First-principles data

crystal  space group  case  method  remark  result  measured
CdEr₂S₄  #227  -  r²SCAN+rVV10  -  a 11.109 Å  a = 11.135 Å (spinel)
Au₃Ba₂  #166  -  r2SCAN  -  a 4.816 Å; cell length c 23.95 Å; mass density 8.963 g cm⁻³; mean nearest-neighbour distance 3.142 Å  -
BiO₄I  #29  -  MS2  -  a 5.628 Å; cell length b 11.086 Å; cell length c 5.710 Å  a = 5.658, b = 11.039, c = 5.748 Å (296 K, diffraction, on the paper's own axes)
C8H8Br4  P21/c  at 2 GPa  r²SCAN+D3(BJ)  -  a 6.316 Å; cell length b 11.94 Å; cell length c 7.786 Å; mass density 3.003 g cm⁻³; mean nearest-neighbour distance 1.298 Å; shortest C–neighbor distance in the first coordination shell 1.086 Å  C8H8Br4 (P21/c): a = 6.603 Å (173 K, X-ray diffraction, on the paper's own axes)
TaPtF₆  #12  biaxial ε∥ = -1.2%, (100) plane  r²SCAN+rVV10  -  a 8.301 Å; cell length b 5.975 Å; cell length c 4.885 Å; mass density 7.076 g cm⁻³; mean nearest-neighbour distance 1.947 Å; shortest Pt–neighbor distance in the first coordination shell 2.164 Å  -
wurtzite BeO  #186  -  r2SCAN  -  a 2.690 Å; cell length c 4.370 Å; mass density 3.032 g cm⁻³; mean nearest-neighbour distance 1.643 Å; shortest Be–neighbor distance in the first coordination shell 1.643 Å; maximum first-shell bond length around beryllium 1.650 Å  a = 2.698, c = 4.377 Å (bromellite (zincite type), 299 K, X-ray diffraction), density 3.01 g/cm³ (α)
PbAlO₃  #162  -  r2SCAN  -  a 5.058 Å; cell length c 6.738 Å; mass density 6.278 g cm⁻³; mean nearest-neighbour distance 1.935 Å  -
SeO₂  #43  -  HSE06  doubtful: two programs disagree under PBEsol  a 8.032 Å; cell length c 4.354 Å  -
HgAgLiSiSe₃Te  #1  -  HSE06  -  a 5.911 Å; cell length b 5.907 Å; cell length c 7.297 Å; mass density 5.572 g cm⁻³; mean nearest-neighbour distance 2.441 Å  -
CsCl-type CaO  -  -  r2SCAN  -  a 2.903 Å; mass density 3.807 g cm⁻³; mean nearest-neighbour distance 2.514 Å  CaO (cubic, Fm-3m): density 3.34 g/cm³ (298 K)
shcherbinaite (V₂O₅)  -  -  PBEsol  -  a 3.539 Å; cell length b 11.515 Å; cell length c 4.373 Å  a = 11.51, c = 4.37 Å (single crystal, on the paper's own axes)
Cd3ZnSe3Te  Pm  -2.4% biaxial strain in the (010) plane  HSE06  -  a 6.922 Å; cell length b 4.459 Å; cell length c 7.335 Å; mass density 5.628 g cm⁻³; mean nearest-neighbour distance 2.568 Å; shortest Cd–neighbor distance in the first coordination shell 2.634 Å  -
C6H4BCl3N2Se  C2/m  at 4.5 GPa  r²SCAN+D3(BJ)  -  a 14.59 Å; cell length b 6.472 Å; cell length c 9.558 Å; mass density 2.502 g cm⁻³; mean nearest-neighbour distance 1.339 Å; shortest C–neighbor distance in the first coordination shell 1.073 Å  C6H4BCl3N2Se (C2/m): a = 15.302, b = 7.259, c = 10.037 Å (single crystal, single-crystal X-ray diffraction, on the paper's own axes)
rhombohedral CoLaO₃  -  -  r2SCAN  -  a 5.423 Å; cell length c 12.97 Å; mass density 7.414 g cm⁻³; mean nearest-neighbour distance 2.023 Å; average distance from Co to its 6 nearest neighbors 1.926 Å  a = 5.444, c = 13.096 Å (trigonal perovskite), density 7280 kg/m³, or 7.28 g/cm³ (298 K, from lattice constants)
bcc Fe  #229  -  r2SCAN  -  a 2.866 Å  a = 2.94 Å (δ, bcc, high-temperature phase, above 1403 C)
Ir₈Te₅S₇  #1  biaxial ε∥ = -2.4%, (001) plane  r2SCAN  -  a 6.254 Å; cell length b 6.417 Å; cell length c 9.095 Å; mass density 10.92 g cm⁻³; mean nearest-neighbour distance 2.409 Å; shortest Te–neighbor distance in the first coordination shell 2.464 Å  -
Al₂LaSi₂  #164  biaxial ε∥ = +1%, (0001) plane  r2SCAN  -  a 4.268 Å; cell length c 6.989 Å; mass density 3.751 g cm⁻³; mean nearest-neighbour distance 2.645 Å; shortest Si–neighbor distance in the first coordination shell 2.525 Å; maximum first-shell bond length around silicon 2.542 Å  -
SnPt3S4Se4  P3m1  at 2 GPa  r²SCAN+D3(BJ)  -  a 3.658 Å; cell length c 20.57 Å; mass density 7.995 g cm⁻³; mean nearest-neighbour distance 2.489 Å; shortest S–neighbor distance in the first coordination shell 2.407 Å; maximum first-shell bond length around sulfur 2.567 Å  -
MnP-type WP  -  -  r2SCAN  -  a 5.738 Å; cell length b 3.270 Å; cell length c 6.206 Å; mass density 12.26 g cm⁻³; mean nearest-neighbour distance 2.461 Å; shortest W–neighbor distance in the first coordination shell 2.461 Å  a = 5.722, b = 3.243, c = 6.211 Å (MnP-type orthorhombic, 300 K, Pnma setting, powder X-ray diffraction, on the paper's own axes), density 12.3 g/cm³ (MnP-type)
Zr₃Sb₄  #139  -  r2SCAN  -  a 3.857 Å; cell length c 22.44 Å  -
Mg₂Ca  #194  -  LDA  -  a 6.091 Å; cell length c 9.843 Å  a = 6.22, c = 10.1 Å (MgZn2 type (C14))
tetragonal ReCaBa₂O₆  -  substitutional tantalum impurity at the rhenium site (TaRe), sublattice concentration 1/4  PBEsol  -  a 5.880 Å; cell length c 8.394 Å; ⟨d⟩ from the doped site to its 6 NNs 1.990 Å; relative variation of the volume per atom 1.022 %  -
Pd₃IrY₂  #166  -  r2SCAN  -  a 5.333 Å; cell length c 13.43 Å; mass density 10.38 g cm⁻³; mean nearest-neighbour distance 2.828 Å; shortest Ir–neighbor distance in the first coordination shell 2.716 Å; maximum first-shell bond length around iridium 2.716 Å  -
foordite Nb₂SnO₆  -  biaxial ε∥ = +1.5%, (001) plane  r2SCAN  -  a 17.43 Å; cell length b 4.963 Å; cell length c 5.526 Å; mass density 5.568 g cm⁻³; mean nearest-neighbour distance 1.917 Å; shortest Nb–neighbor distance in the first coordination shell 1.840 Å  Nb2SnO6 (C2/c): a = 17.12 Å (film, 20 nm, X-ray diffraction, on the paper's own axes)